DFT results

Task: estimate the DFT (PBEsol) result for cubic InB3N4 (P-43m).
Answer: Hill-averaged shear modulus GH 150.3 GPa, aggregate Young's modulus Y (VRH) 382.0 GPa, elastic stiffness constant C11 457.2 GPa, elastic stiffness constant C12 187.6 GPa and elastic stiffness constant C44 161.7 GPa

Q: What does r²SCAN+U give for rhombohedral cadmium manganese oxide (CdMnO2) (R-3m)?
A: The density is 6.90 g/cm3.

Task: estimate the PBEsol with the coupling to phonons result for hexagonal Ba-Al compound BaAl5 (P6/mmm).
Answer: Sommerfeld coefficient 8.28 mJ/(mol K²)

Task: estimate the DFT (r2SCAN) result for trigonal thallium beryllium chloride (TlBeCl4) (P-3).
Answer: density 4.04 g/cm3, formation energy ΔEcp relative to the most competing phases 36 meV/atom and cohesive energy 3.12 eV/atom

Q: What does r²SCAN+U give for monoclinic lithium iron oxide (Li2FeO3) (P21/c)?
A: The cell volume per atom is 8.4 Å^3/atom.

Task: estimate the linear response in r²SCAN result for trigonal lithium tantalum sulfide (LiTa2S4) (P-3m1).
Answer: electron-phonon mass enhancement parameter λ at the r2SCAN level 0.66

Task: estimate the DFT (PBEsol) result for orthorhombic zirconium titanium carbide (ZrTi2C3) (Immm).
Answer: compression modulus 250 GPa

Q: What does at 0 K, PBEsol give for SrWN3 (P1)?
A: The largest linear electro-optic coefficient at constant strain is 13.67 pm/V, the largest n³r at constant strain is 391.4 pm/V and the largest clamped electro-optic figure of merit n³r/ε with ε along the field is 21.13 pm/V.

Q: What does r²SCAN, quasi-harmonic to first order give for tetragonal strontium disulfide (SrS2) (P4/mbm)?
A: The direction-averaged linear expansion coefficient αL(300 K) computed with the r2SCAN functional is 15.1 10⁻⁶/K, the r2SCAN average linear TEC in the range 300–1000 K is 15.7 10⁻⁶/K and the r2SCAN Grüneisen parameter γ at 300 K is 1.47.

Q: What does VASP (PBEsol, Makov-Payne) give for threefold vacancy beside Sn and Sc in HfO2 at Δμ(O) = −2 eV?
A: The thermal depth of the first trapped electron is 1.56 eV, the relaxation energy for the first trapped electron is 1.37 eV, the optical trap energy of the first electron is 2.92 eV and the binding energy is 1.33 eV.

Q: What does DFT (r2SCAN) give for monoclinic nickel phosphide (NiP4) (Pc)?
A: The E_form is -0.18 eV/atom.

Task: estimate the time-dependent LDA result for tetragonal rhenium beryllium aluminum silicide (Re3BeAlSi4) (I4mm).
Answer: position of the main maximum of −Im(1/ε) in TD-DFT 22.4 eV

Measurements on AlMoO9P2 (P4/ncc) find a volume of 12.96 Å³/atom (diffraction).
Task: estimate the r²SCAN+U result for tetragonal AlMoO9P2 (I4cm).
Answer: cell volume per atom 13.2 Å^3/atom

Q: What does DFT (r2SCAN) give for hexagonal lithium calcium borate (LiCaBO3) (P-6)?
A: The calculated minimum direct band gap is 4.84 eV.

Task: estimate the r²SCAN+rVV10 result for orthorhombic Eu2Ba3O5Br (Pmmm).
Answer: E_form -2.93 eV/atom

Q: What does DFT (r2SCAN) give for trigonal Cd2NaSbTe (P-3m1)?
A: The cell volume per atom is 30.4 Å^3/atom.